formula & symmetry & system & theory & remark & result & experiment \\
\hline
Ag$_2$CdP$_2$S$_6$ & #15 & 2D form, 1 layer & HSE06+BSE & - & binding energy of the lowest zero-momentum exciton 0.673 eV & - \\
K$_2$MnSnF$_6$ & #148 & - & hybrid DFT (HSE06) & - & largest absolute integrated magnetization in any Mn atomic sphere 4.27 Bohr magnetons & - \\
(100) Cd$_3$Hg$_2$S$_3$Se$_2$ surface & #5 & 14.1 Å film & DFT-PBEsol & - & surface ionization energy 5.85 eV & - \\
Th3Si2 & P4/mbm & - & DFT (r2SCAN) & - & spectral reflectance R(λ) at 450 nm 58 %; spectral reflectance R(λ) at 550 nm 62 %; spectral reflectance R(λ) at 633 nm 65 %; spectral reflectance R(λ) at 650 nm 65 % & - \\
CaYRh$_2$In$_4$ & #38 & - & DFT (r2SCAN) & - & Ca 3d contribution to N(E$_F$) in states per eV per Ca atom 0.27; Y 4d contribution to N(E$_F$) in states per eV per Y atom 0.61; Rh 4d contribution to N(E$_F$) in states per eV per Rh atom 0.42; In 5s contribution to N(E$_F$) in states per eV per In atom 0.053; In 5p contribution to N(E$_F$) in states per eV per In atom 0.41 & - \\
Na$_2$ZrBr$_6$ & #148 & - & hybrid DFT (HSE06) & - & calculated minimum direct energy gap 3.89 eV; calculated E$_{gap}$ with SO coupling 3.72 eV; calculated direct band gap with SOC 3.76 eV & - \\
Hf3TiRu4 & Pmmm & - & DFT (r2SCAN) & - & calculated bandgap 0.00 eV & - \\
Ti$_4$Rh$_4$As$_3$P & #6 & - & DFT (r2SCAN) & - & near-Fermi-level density of states (DOS, window half-width ≈ 0.4 eV) 0.384 states/eV per atom & - \\
Mg(BC4N4)2·6H2O & P-1 & - & r2SCAN+rVV10 & - & average QTAIM atomic volume of Mg 4.6 Å^3; average QTAIM atomic volume of B 1.9 Å^3; average QTAIM atomic volume of C 11.9 Å^3; average QTAIM atomic volume of O 18.7 Å^3; average QTAIM atomic volume of N 21.8 Å^3; average QTAIM atomic volume of H 2.0 Å^3 & - \\
3R-NbSe$_2$ & - & double counting: fixed, kelvin: 600 & r2SCAN+DMFT at 600 K with a fixed double counting & - & share of the density of states projected onto magnetic ions at the poorer gap edge in dynamical mean-field theory (0 if there is no gap or a wide band sets it) 0.00 % & - \\
NaHgPO$_4$ & #63 & p-type transport & r2SCAN with spin–orbit coupling & - & thermoelectric power at 600 K and a carrier density of 1e+18 cm⁻³ 808 uV/K; thermoelectric power at 600 K and a carrier density of 1e+19 cm⁻³ 610 uV/K; thermoelectric power at 600 K and a carrier density of 1e+20 cm⁻³ 412 uV/K; thermoelectric power at 600 K and a carrier density of 1e+21 cm⁻³ 221 uV/K & - \\
Pb3CdTe4 & Pmmm & -2% biaxial strain in the (001) plane & DFT-PBEsol & - & min. optical phonon freq. at Γ (imag. as negative) 16.43 cm⁻¹ & - \\
Fe$_2$Ge & #57 & - & DFT (r2SCAN) & - & ρ 8.04 g/cm^3; E$_{compound}$ − E$_{competing}$ phases 110 meV atom⁻¹; cohesive energy 4.36 eV per atom; electronic density of states at the Fermi level N(E$_F$) 0.64 per eV per atom & - \\
CuZn$_2$Ge & #194 & - & DFT (r2SCAN) & - & formation energy from the elements 0.16 eV per atom & - \\
Fe$_7$PtN$_2$ & #225 & - & DFT (r2SCAN) & - & spectral reflectance R(λ) at 450 nm 50 %; spectral reflectance R(λ) at 550 nm 51 %; spectral reflectance R(λ) at 633 nm 50 %; spectral reflectance R(λ) at 650 nm 50 % & - \\
CsKAuAs & #40 & - & DFT-PBEsol & doubtful & static ε$_r$ 14.2 & - \\
Ti$_2$CdC MAX phase & - & - & DFT (r2SCAN) & - & r.m.s. amplitude of thermal vibration of Ti along the c-axis at T = 298 K 0.063 angstrom; r.m.s. amplitude of thermal vibration of Ti transverse to the c-axis at T = 298 K 0.061 angstrom; r.m.s. amplitude of thermal vibration of Cd along the c-axis at T = 298 K 0.082 angstrom; r.m.s. amplitude of thermal vibration of Cd transverse to the c-axis at T = 298 K 0.098 angstrom; r.m.s. amplitude of thermal vibration of C along the c-axis at T = 298 K 0.076 angstrom; r.m.s. amplitude of thermal vibration of C transverse to the c-axis at T = 298 K 0.063 angstrom & - \\
BaBi$_2$O$_4$ & #12 & $\mathrm{N_{O}}$ defect, site 4i at 0.08 0 0.17, in the growth that favours it most & r2SCAN+rVV10 with HSE06 band edges & - & E$_{form}$ at the VBM (q = +3) -0.34 eV; E$_{form}$ at the VBM (q = +2) 0.63 eV; E$_{form}$ at the VBM (q = 0) 3.49 eV; E$_{form}$ at the VBM (q = -1) 4.84 eV & - \\
(010) Pr$_2$Sn$_3$Bi surface & #65 & - & DFT (r2SCAN) & - & surface energy per unit area 0.61 J/m² & - \\
RbCaBiI$_6$ & #149 & - & r2SCAN shifted to the HSE06 gap with spin–orbit coupling & - & calculated absorption onset relative to the band gap 0.01 eV; direct absorption onset at α = 10 μm⁻¹ 2.63 eV; absorption coefficient at 589 nm from direct transitions 0.00 per μm; η$_{max}$ of an ideal 0.5 μm thick solar cell (direct transitions only) 12.5 % & - \\
CsTiF4 & P4/nmm & - & r2SCAN+U & without LO-TO splitting & top zone-centre optical mode 585 cm⁻¹ & - \\
NbCo$_2$Ir & #123 & - & DFT (r2SCAN) & - & spectral reflectance R(λ) at 450 nm 66 %; spectral reflectance R(λ) at 550 nm 66 %; spectral reflectance R(λ) at 633 nm 65 %; spectral reflectance R(λ) at 650 nm 65 % & - \\
Hf$_2$ZrRh$_3$ & #164 & - & DFT (r2SCAN) & - & average QTAIM atomic volume of Hf 13.3 Å^3; average QTAIM atomic volume of Zr 14.0 Å^3; average QTAIM atomic volume of Rh 21.4 Å^3 & - \\
tetragonal SrC$_2$ & #139 & - & r2SCAN-L & - & calculated bandgap 1.82 eV & - \\
TlNa₂PSe₄ & I4̄2m & at 2 GPa & HSE12s & - & min. optical phonon freq. at Γ (imag. as negative) 20.22 cm⁻¹ & - \\
TlCoFeF6 & P-1 & - & r2SCAN+U shifted to the HSE06 gap & - & direct absorption onset at α = 1 μm⁻¹ 2.85 eV; calculated absorption onset relative to the band gap 0.07 eV; direct absorption onset at α = 10 μm⁻¹ 5.04 eV; absorption coefficient at 589 nm from direct transitions 0.00 per μm; η$_{max}$ of an ideal 0.5 μm thick solar cell (direct transitions only) 3.5 % & - \\
ullmannite-type IrSbS & - & electrons as charge carriers & HSE06 with spin–orbit coupling & - & thermoelectric power at 600 K and a carrier density of 1e+18 cm⁻³ -762 uV/K; thermoelectric power at 600 K and a carrier density of 1e+19 cm⁻³ -564 uV/K; thermoelectric power at 600 K and a carrier density of 1e+20 cm⁻³ -368 uV/K; thermoelectric power at 600 K and a carrier density of 1e+21 cm⁻³ -184 uV/K & - \\
CuTi$_3$S$_6$ & #148 & - & DFT (r2SCAN) & metallic, and in good metals electrons carry most of the heat & B/G 1.74; v$_l$ 5.71 km s⁻¹; transverse sound velocity 3.26 km s⁻¹; mean sound velocity v$_m$ 3.62 km s⁻¹; θ$_{Debye}$ 414 K; minimum lattice contribution to the thermal conductivity 1.0 W/mK & - \\
bixbyite Sc$_2$O$_3$ & #206 & $\mathrm{S_{i}}$ diffusion, q=-2 & DFT (r2SCAN) & In r2SCAN a form with the displaced host atom further from the guest, or the host further rearranged, lies up to 1.1 eV below the lowest compact form & migration barrier for 3D diffusion 1.68 eV & - \\
C2H4O2 & Pna21 & - & rVV10 & - & lattice constant a 12.98 angstrom; cell parameter along the b axis 3.824 angstrom; unit cell dimension c 5.764 angstrom; ρ 1.394 g/cm^3; mean NN distance 1.114 angstrom & a = 13.151, b = 3.923, c = 5.762 Å (40 K, X-ray diffraction, on the paper's own axes) \\
chalcostibite CuSbS$_2$ & #62 & $\mathrm{S_{Sb}}$ defect, in the growth that favours it most & r2SCAN+rVV10 with HSE06 band edges & - & formation energy with the Fermi level at midgap 2.18 eV & - \\
Ba$_2$Zn$_2$Al & #12 & - & vdW-DF2 & - & calculated bandgap 0.00 eV & - \\